r2SCAN gives Mg3Rh2 (space group P4/mbm) a volume-normalized absorption cross section of a small nanosphere in water (400–700 nm) of 20 μm²/μm³ and a volume-normalized absorption cross section of a small nanosphere in water (700–1350 nm) of 4.7 μm²/μm³.
MS-B86bl predicts that substitutional Ge on the As site in rhombohedral As1 O1 Sc2 (space group R-3m) (1 in 7) has a N(E) within ~0.4 eV of EF of 0.376 states/eV per atom.
HSE06 predicts that BaYb2CoO5 (space group Pnma) has a calculated band gap of 3.34 eV.
r2SCAN predicts that cubic Cu1 In1 Ni4 (space group F-43m) (remark: metallic, and in good metals electrons carry most of the heat) has a ratio of bulk to shear moduli (K/G) of 2.87, a longitudinal elastic wave velocity (vl) of 5.18 km/s, a shear sound velocity of 2.52 km/s, a Debye sound velocity vD of 2.84 km/s, a θD of 365 K and a minimum lattice thermal conductivity κ_min of 1.1 W m⁻¹ K⁻¹.
r2SCAN predicts that cubic Ag1 In12 Sr4 (space group Im-3m) has a B0 of 40 GPa.
MACE-MPA-0 (machine-learned potential) predicts that cubic Rh3 V1 (space group Pm-3m) (+0.75% uniaxial strain along [111]) has a cell volume per atom of 14.0 A^3/atom. Experimentally, unstrained Rh3 V1 (Pm-3m) has a volume of 13.66 Å³/atom (diffraction).
r2SCAN+U gives orthorhombic O8 P2 Si1 V1 (space group Pccn) a magnetic moment of 0.00 μB per atom.
r2SCAN gives tetragonal Pt1 Ru1 Ta2 (space group I4/mmm) a DOS(EF) of 0.61 per eV per atom.
r2SCAN predicts that orthorhombic ordered Zr0.75Ti0.25Te (space group Pmn2_1) has a heat of formation of -0.94 eV per atom.
r2SCAN shifted to the HSE06 gap gives Li2BeB2O5 (space group C2/c) a refractive index at 589 nm at 37° to the c axis of 1.54, an index of refraction at 30° to the a-axis for a wavelength of 589 nm of 1.61 and a refractive index at 589 nm for light polarized along b of 1.63.
r2SCAN+rVV10 predicts that Y4Te3Se (space group R-3m) has an interband part of Im ε(ω) at a photon energy of 3 eV of 2.2 and an interband part of Im ε(ω) at a photon energy of 5 eV of 7.9.
r2SCAN predicts that hexagonal Cu1 Ge1 (space group P6_3/mmc) has a DOS(EF) of 0.32 per eV per atom.
PET-OMAD-S (machine-learned potential) predicts that tetragonal Au2 Mo3 (space group I4/mmm) has a B0 of 226 GPa.
HSE06 gives monoclinic Cd5 S1 Se2 Te3 Zn1 (space group Cm) a calculated band gap of 1.34 eV.
r2SCAN gives orthorhombic Al14 Ga1 Ge1 (space group Amm2) an unscreened plasma frequency of 9.16 eV, a √⟨v_F²⟩ of 11.6 ×10⁵ m/s, a resistivity–mean free path product (ρλ) of 7.29 ×10⁻¹⁶ Ω m², a smallest principal plasma frequency of 8.88 eV, a largest principal value of ωp of 9.53 eV and a ρλ product along the best axis of 7.13 ×10⁻¹⁶ Ω m².
r2SCAN predicts that hexagonal In4 Ir2 Y3 (space group P-6) has an interband part of Im ε(ω) at a photon energy of 3 eV of 13 and an interband part of Im ε(ω) at a photon energy of 5 eV of 7.9.
r2SCAN predicts that cubic trititanium aluminide (space group Pm-3n) has a saturation magnetic polarisation Js of 0.12 T and a spin polarization at EF of 23 %.
HSE06 predicts that an Al monovacancy in AlN glass (mean over sites) (remark: this method missed its lab check in oxides; a learned potential made the glass; only 1 of 6 sites gave a value) has a vertical trap level above the valence band edge for q = -2 → -1 of 0.71 eV and a vertical charge transition level below the CBM, charge -2 to -1 of 2.68 eV.
HSE06+D3 predicts that B2BrI5 (space group Pm) has a wavenumber of the lowest-lying optical phonon at the Brillouin zone centre (negative if imaginary) of 17.77 1/cm.
r2SCAN gives cubic Al1 F6 La1 (space group Fm-3m) a static relative permittivity of 5.7.
r2SCAN with HSE06 band edges gives a largely disordered AlHf gate on a-HfO2, interfacial oxygen 7 nm⁻² (remark: a learned potential made the glass; doubtful) a p-type Schottky barrier of 4.513 eV.
r2SCAN+rVV10 gives orthorhombic Au2 Ba1 In1 Se4 (space group I222) a cell volume per atom of 26.8 A^3/atom.
HSE06 + spin-orbit coupling gives holes in Cs2CO3 (space group Pnma) (remark: The holes are so heavy that they may hop rather than move in bands, which the calculation assumes) a Seebeck coefficient S at T = 300 K and doping concentration 1e+18 cm⁻³ of 774 uV/K, a Seebeck coefficient S at T = 300 K and doping concentration 1e+19 cm⁻³ of 576 uV/K, a Seebeck coefficient S at T = 300 K and doping concentration 1e+20 cm⁻³ of 378 uV/K and a Seebeck coefficient S at T = 300 K and doping concentration 1e+21 cm⁻³ of 180 uV/K.
r2SCAN gives V2CSe (space group P63/mmc) a real part of the dielectric constant at a wavelength of 633 nm of -0.93 and an Im(ε) at 633 nm of 12.
r2SCAN+rVV10 shifted to the HSE06 gap predicts that trigonal Ge3 Se1 Te2 (space group P3m1) has a calculated onset energy in excess of the band gap Eg of 0.20 eV, a lowest photon energy with direct absorption coefficient α_dir ≥ 10 μm⁻¹ of 1.14 eV, an α_dir(589 nm) of 94 per μm and an ideal PCE at 0.5 μm absorber thickness (direct transitions only) of 21.4 %.
r2SCAN predicts that tetragonal Ru4 Sn3 Zr1 (space group I4/mmm) has a product of resistivity and electron mean free path along the least favourable axis of 54.1 ×10⁻¹⁶ Ω m².
r2SCAN+rVV10 and r2SCAN gives tetragonal Ga2 S2 Te1 (space group I4_1md) a max. longitudinal piezo coefficient e of 0.10 C m⁻², a longitudinal piezoelectric d constant maximised over direction of 2.6 pC/N, a maximum shear piezoelectric charge constant of 3.5 pC/N, a hydrostatic piezoelectric strain coefficient (magnitude) of 0.8 pC/N, a piezoelectric voltage constant g33 maximized over crystal orientation of 39.5 mV m/N and a highest electromechanical coupling constant K² (thickness mode) of 0.3 %.
r2SCAN predicts that the (110) facet of tetragonal Ta5 W3 (space group P4/mmm) (11.4 Å film) has a specific surface energy of 2.90 J m⁻².
r2SCAN with HSE06 band edges predicts that substitutional Cr on the Mg site in trigonal As4 Ba1 Mg5 (space group P-3m1) (site 2d at 1/3 2/3 0.21, in the growth that favours it most) has a ΔHf (EF = E_VBM + Eg/2) of 0.86 eV.
GAM gives rhombohedral As2 Ga5 P2 Sb1 (space group R3m) (at 6 GPa) a wavenumber of the lowest-lying optical phonon at the Brillouin zone centre (negative if imaginary) of 41.68 1/cm.
r2SCAN predicts that orthorhombic Mg2 Y1 Zn10 (space group Fmmm) has a spectral width of the hyperbolic regime of 0.00 eV and an average imaginary part of the interband relative permittivity (800–2500 nm) of 54.
HSE06+BSE gives polar orthorhombic hafnium dioxide (space group Pca2_1) (+2.25% shear strain between [010] and [001]) a binding energy of the first direct exciton of 0.599 eV, a lowest dipole-allowed exciton energy of 5.745 eV and a n at 589 nm including e–h interaction of 2.246. As measured, unstrained HfO2 (phase not stated) has a refractive index of 2.08 (at 600 nm, 298 K).